Computed values

Calculations on holes in cubic perovskite NdAlO3 in Pm-3m with r²SCAN+SOC yield a maximum power factor per unit relaxation time (PF/τ) at 300 K of 16 ×10¹⁰ W/(m K² s), a maximum power factor per unit relaxation time (PF/τ) at 600 K of 48 ×10¹⁰ W/(m K² s) and a maximum power factor per unit relaxation time (PF/τ) at 900 K of 80 ×10¹⁰ W/(m K² s).
Calculations on MnFe$_{2}$Al$_{3}$ in Cmmm, No. 65 with MS1 (remark: doubtful: it includes the strain energy of another functional's geometry) yield an E$_{f}$ of -0.33 eV per atom.
Calculations on Pt$_{3}$Te$_{8}$ in R$\bar{3}$, No. 148 with r²SCAN yield a shear modulus μ of 32 GPa and an elastic modulus (E) of 78 GPa.
Calculations on monoclinic Y$_{2}$O$_{3}$ (at 20 GPa) with SevenNet-0 (machine-learned potential) yield a mean atomic volume of 12.4 Å3/atom. In the lab, Y2O3 (Ia-3) at ambient pressure shows a volume of 14.87 Å³/atom (diffraction).
With HSE06, we obtain for Cs2MnI2Cl4 in I4/mmm a theoretical E$_{g}$ (direct) of 1.64 eV and a density ρ of 3.76 g cm⁻³.
Calculations on Na2InGaSn4 in P21 with r²SCAN+rVV10 yield an E$_{f}$ of -0.21 eV per atom.
With r²SCAN+SOC, we obtain for LiLaBe$_{2}$H$_{8}$ in P$\bar{3}$, No. 147 a VB spin splitting of 0.00 meV, a spin-splitting parameter α of the valence band of 0.00 eV Å, a conduction-electron spin splitting of 0.00 meV and a conduction band spin splitting parameter α$_{c}$ of 0.00 eV Å.
Calculations on Ti$_{3}$Pd$_{2}$Si$_{3}$ in Cmcm, No. 63 with r²SCAN (remark: metallic, and in good metals electrons carry most of the heat) yield a bulk-to-shear modulus ratio of 2.20, a P-wave velocity V$_{P}$ of 6.62 km s⁻¹, a S-wave velocity V$_{S}$ of 3.52 km s⁻¹, an average speed of sound of 3.94 km s⁻¹, a θ$_{Debye}$ of 476 K and a minimum phonon thermal conductivity of 1.3 W/m·K.
Calculations on Cs$_{2}$CuFe$_{3}$F$_{12}$ in P$\bar{1}$, No. 2 with r²SCAN+U yield a Cs 5p orbital occupancy per atom of 6.0, an occupied Cs 5p band center relative to the valence band maximum of -8.14 eV, a Cu 3d orbital occupancy per atom of 9.1, an occupied Cu 3d band center relative to the valence band maximum of -3.01 eV, a Fe 3d orbital occupancy per atom of 5.7 and an occupied Fe 3d band center relative to the valence band maximum of -6.37 eV.
Calculations on beta-SiC (+1% biaxial strain in the (111) plane) with PBEsol yield a static dielectric constant of 10.5. As measured, unstrained SiC (3C, F-43m) has a static permittivity of 9.7 (300 K).
Calculations on BaNpO$_{3}$ in Pm$\bar{3}$m, No. 221 with r²SCAN+U yield an average net Bader charge per Ba atom of 1.60 e, an average net Bader charge per Np atom of 2.46 e and an average net Bader charge per O atom of -1.35 e.
Calculations on Ba$_{7}$Ti$_{2}$Ta$_{4}$O$_{21}$ in R$\bar{3}$m, No. 166 with r²SCAN yield a valence-band separation E$_{v1}$ − E$_{v2}$ of 0.04 eV.
Calculations on K2PaTaO6 in P4mm with r²SCAN yield a convex hull distance ΔE$_{hull}$ of 18 meV per atom, a cohesion energy of 6.44 eV per atom, a density ρ of 6.57 g cm⁻³ and a heat of formation with spin-orbit effects included of -3.139 eV per atom.
With r²SCAN, we obtain for Ca2MnGaS5 in Cmc21 (at 300 K) a lattice thermal conductivity κ$_{L}$ of 2.4 W/m·K, a κ$_{lat}$ without phonon-isotope scattering of 2.5 W/m·K, a phonon thermal conductivity for a grain size of 100 nm of 2.0 W/m·K, a thermal diffusivity of the lattice of 1.3 mm²/s, a ρc_v of 1.81 MJ/(m³ K) and a mode-heat-capacity-weighted average anharmonic linewidth as a percentage of frequency of 2.1.
Calculations on LaHBrI in R3m with HSE06+D3 yield a theoretical direct gap E$_{g}$,dir of 4.508 eV.
Calculations on Ga$_{3}$Al$_{2}$P$_{4}$As in R3m, No. 160 (on the lattice of In3Al2P4As) with HSE06 yield a theoretical electronic band gap of 1.38 eV.
Calculations on Cd substituting for Cu in Ba2CuZn in P63/mmc (1 in 8) with r²SCAN (remark: doubtful) yield an energy of substitution of -0.21 eV.
With SCAN+rVV10, we obtain for α-AuO$_{2}$F$_{6}$ (at 3 GPa) a maximum spin magnetic moment on a single atom of 0.439 μ_B.
Calculations on C$_{10}$H$_{4}$ClMnO$_{4}$S in P$\bar{1}$, No. 2 with r²SCAN+rVV10 yield an E$_{f}$ of -0.35 eV per atom.
Calculations on LiBaNpTe$_{3}$ in Cmcm, No. 63 with r²SCAN+rVV10 yield a Ba 5p orbital occupancy per atom of 6.0, an occupied Ba 5p band center relative to the valence band maximum of -13.62 eV, a Np 6d orbital occupancy per atom of 2.0, a Np 5f orbital occupancy per atom of 4.2, an occupied Np 5f band center relative to the valence band maximum of -0.58 eV and a Te 5s orbital occupancy per atom of 1.7.
Calculations on Li$_{6}$Zr$_{6}$HCl$_{18}$ in P1, No. 1 with r²SCAN yield an EFG V$_{zz}$ (H) of 0.093 ×10²¹ V/m², an electric field gradient asymmetry η at the hydrogen nucleus of 0.12, an absolute value of eQV_zz/h at the hydrogen nucleus of 0.0064 MHz and a frequency of the uppermost H NQR line of 0.005 MHz.
With r²SCAN+rVV10, we obtain for V(110) bonded to RuO$_{2}$(110) (remark: this method failed its lab check) a work of interfacial separation per unit area of 5.69 J/m2, an adhesion energy W$_{ad}$ (capped at twice the metal's surface energy) of 5.69 J/m2 and an equilibrium wetting angle θ$_{eq}$ of 19 degrees.
With r²SCAN, we obtain for a self-trapped electron in Na2HfSi2O7 in P-1 a self-trapping energy of 0.18 eV, a level position below the CBM of 2.58 eV and an energy cost of the lattice distortion of 2.40 eV.
Calculations on LaRu$_{2}$As$_{2}$ in P4/nmm, No. 129 with r²SCAN yield an As 4s orbital occupancy per atom of 1.5, an occupied As 4s band center relative to the Fermi level of -11.81 eV, an As 4p orbital occupancy per atom of 3.4 and an occupied As 4p band center relative to the Fermi level of -4.26 eV.
Calculations on Cu_S⁰ in ZnCu₂GeS₂Se₂ in Fmm2 (40-atom supercell, referenced to the pure elements) with MACE-MPA-0 (machine-learned potential) yield a formation energy E$_{f}$ of 2.56 eV.
With r²SCAN, we obtain for Ca2Ir4Ga3Al in P-4m2 a theoretical electronic band gap of 0.00 eV.
With r²SCAN, we obtain for Ru$_{2}$RhNiAl$_{4}$ in Pmm2, No. 25 (-3% uniaxial strain along [100], other dimensions held) a strain energy E$_{s}$ of 13.79 meV per atom and a uniaxial normal stress (compression negative) of -11.80 GPa.
Calculations on Co$_{5}$In$_{6}$ in Immm, No. 71 with r²SCAN yield a mean atomic volume of 16.4 Å3/atom.
With r²SCAN+rVV10, we obtain for C$_{14}$H$_{4}$N$_{4}$O$_{2}$S$_{2}$ in P2$_{1}$/c, No. 14 an average net Bader charge per C atom of 0.29 e, an average net Bader charge per H atom of 0.13 e, an average net Bader charge per O atom of -1.15 e, an average net Bader charge per N atom of -1.34 e and an average net Bader charge per S atom of 1.56 e.
Calculations on 211 MAX phase Ta$_{2}$AlC with PBEsol+SOC yield a ρ$_{a}$(300 K) of 11 μΩ·cm and a ρ$_{c}$(300 K) of 72 μΩ·cm. In the lab, it shows a resistivity of 25.6 μΩ cm (ceramic) and a resistivity of 23 μΩ cm (273 K).
Calculations on monolayer WSi2N4 on NiTe2 with r²SCAN+rVV10 yield a work per unit area to rigidly separate the interface of 0.286 J/m2, an interlayer distance of 3.55 Å, a WF of the contact of 4.67 eV and a vacuum level (VL) shift due to the added sheet of -0.234 eV.
With r²SCAN+rVV10, corrected for spin-orbit coupling, we obtain for atokite (Pd$_{3}$Sn) an E$_{f}$ of -0.52 eV per atom.